Simulation summary

Q: What does HSE give for TiNiGe half-Heusler?
A: The calculated band gap is 0.86 eV.

Q: What does r2SCAN+rVV10 give for NaZr2AsTe2 (R-3m)?
A: The formation energy is -1.24 eV/atom.

Q: What does GGA-PBE give for NbCo2Al (P4/mmm)?
A: The density of states within about 0.2 eV of the Fermi level is 0.719 states/eV per atom and the mean Fermi velocity is 3.860 10⁵ m/s.

Task: estimate the G0W0 from r2SCAN result for BaSe3 (P-42_1m).
Answer: least direct gap by G0W0 from r2SCAN 2.37 eV and excess of the least direct gap over the band gap by G0W0 from r2SCAN 0.09 eV
Experiment gives it a smallest direct gap of 1.7 eV (powder, optical absorption edge).

Task: estimate the r2SCAN+rVV10 result for Li2HfI6 (P-31m).
Answer: density 5.34 g/cm³, energy above competing phases 63 meV/atom and cohesive energy 3.21 eV/atom

Q: What does r²SCAN give for Pd7Be (R32)?
A: The net magnetic moment is 0.00 μB/atom.

Q: What does CHGNet 0.3.0 (machine-learned potential) give for BaSb2O6 (P-31m) (+2.4% biaxial strain parallel to (0001), zero out-of-plane strain)?
A: The lowest optical phonon at the zone centre (negative if imaginary) is 62.46 cm⁻¹.

Task: estimate the GGA-PBE result for K2MgSnSe4 (I-42m).
Answer: net magnetic moment 0.00 μB/atom

Task: estimate the VASP (PBEsol with hybrid band edges) result for GaAs–GaSb alloy (8% GaSb) doped with Zn to 10^19.35 cm⁻³, grown at 500 °C, anion share 0.6 and a hydrogen partial pressure of 10^−1 bar, with a post-growth anneal at 400 °C.
Answer: log10 of the holes per cm³ 19.35, acceptor level 0.0214 eV, log10 of the compensating charge per cm³ 16.43 and supersaturation -0.0229 eV

Q: What does GGA-PBE give for AlTaO4 (P-4m2) (under 12 GPa pressure) (remark: doubtful)?
A: The hole mass (harmonic mean over directions) is 1.071 m_e.

Q: What does GGA-PBEsol give for Li2ZrN2 (P-3m1) (uniaxially strained by +1% along [11-20])?
A: The energy relative to the unstrained cell is 1.008 meV/atom and the uniaxial stress, positive in tension is 3.295 GPa.

Q: What does GGA-PBEsol give for RbMn2PTe (I4mm)?
A: The volume is 23.7 Å³/atom.

Q: What does GGA-PBEsol give for the (001) facet of α-Sn (Fd-3m) (H-passivated thin film, t = 8.2 Å)?
A: The distance between the film's outermost nuclei other than H is 6.415 Å and the shortest distance between two atoms other than H is 2.806 Å.

Q: What does GGA-PBEsol give for hexagonal MgB2 ((11-20) biaxial strain, ε = -1.6%)?
A: The strain normal to the (11-20) plane is 0.327 %.

Task: estimate the r²SCAN result for K2AgNbO4 (Pmm2).
Answer: volume 16.1 Å³/atom

Q: What does GGA-PBEsol give for CaRh2P2 (I4/mmm)?
A: The phonon-limited resistivity at 300 K is 54.5 μΩ cm.

Task: estimate the r2SCAN+rVV10 result for Cs4BaAs2 (P4_2/mcm).
Answer: energy above competing phases 7 meV/atom

Task: estimate the r²SCAN result for TiRuP (Pnma).
Answer: shear modulus 110 GPa and Young's modulus 284 GPa

Q: What does GGA-PBEsol give for tetragonal CsAuCl3 perovskite?
A: The density is 4.991 g/cm³, the lattice constant a is 7.322 Å and the lattice constant c is 10.83 Å.
In experiments on it, a = 7.49, c = 10.87 Å (tetragonal perovskite superlattice).

Task: estimate the VASP (PBEsol) result for GaSe grown at 800 °C (anion share 1) with Cu at a doping level of 10^17.55 cm⁻³.
Answer: log10 of the compensating charge per cm³ 16.45 and supersaturation -0.0186 eV

Q: What does r2SCAN, at 300 K with vibrations give for Y2S3 (R-3c)?
A: The volume at 300 K with vibrations by r2SCAN is 25.59 Å³ per atom.
Measurements on Y2S3 (P21/m) find a volume of 23.57 Å³/atom (293 K, diffraction).

Task: estimate the r2SCAN+rVV10 result for VSnS2Se2 (P3m1) ((0001) biaxial strain, ε = +0.8%).
Answer: net magnetic moment 0.17 μB/atom

Task: estimate the isotropic Eliashberg theory in PBEsol result for La2PI2 (P-3m1).
Answer: superconducting temperature by isotropic Eliashberg theory 0.0 K

Q: What does HSE give for RbSb2O3Br (R3m)?
A: The calculated least direct gap is 4.50 eV.